Calculated properties

MgGaGeN3 (P2_1, monoclinic) / DFT-HSE06 / volume 11.6 Å³/atom
Cu2Al (R3m) / r2SCAN+D4 / volume 12.5 Å³/atom
ZnSe (zinc selenide), +1% (001) biaxial strain / DFT-PBEsol / volume 22.5 Å³/atom [experimental value: unstrained ZnSe (F-43m): volume 22.76 Å³/atom (diffraction)]
rock-salt SrS, external pressure of 1 GPa / DFT-PBEsol / volume 26.2 Å³/atom [experimental value: SrS (Fm-3m) at ambient pressure: volume 27.26 Å³/atom (diffraction)]